Calculated properties

UCs<sub>3</sub>I<sub>2</sub>Cl<sub>6</sub> [No. 12]; HSE06; maximum magnitude of the atomic-sphere moment μ(U): 1.07 μ_B
Ca-Zn-In compound Ca<sub>2</sub>Zn<sub>2</sub>In [No. 65]; r²SCAN; 3d-projected local density of states at the Fermi level per eV per calcium atom: 0.47; 3d-projected local density of states at the Fermi level per eV per zinc atom: 0.006; 5s-projected local density of states at the Fermi level per eV per indium atom: 0.041; 5p-projected local density of states at the Fermi level per eV per indium atom: 0.57
Ag<sub>2</sub>B<sub>2</sub>Se<sub>3</sub>S [No. 5], hole-type charge carriers; HSE06 + spin-orbit coupling; (S²σ/τ)_max at T = 300 K: 24 ×10¹⁰ W/(m K² s); (S²σ/τ)_max at T = 600 K: 59 ×10¹⁰ W/(m K² s); (S²σ/τ)_max at T = 900 K: 85 ×10¹⁰ W/(m K² s)
copper zinc tin selenide (Cu<sub>2</sub>ZnSnSe<sub>4</sub>) [No. 121], -1.6% [110] uniaxial strain; PBEsol (remark: without LO-TO splitting); ω<sub>max</sub>(Γ): 225 cm-1; vs experiment: unstrained Cu2ZnSnSe4 (I-4): highest zone-centre phonon = 236 cm⁻¹ (powder, Raman)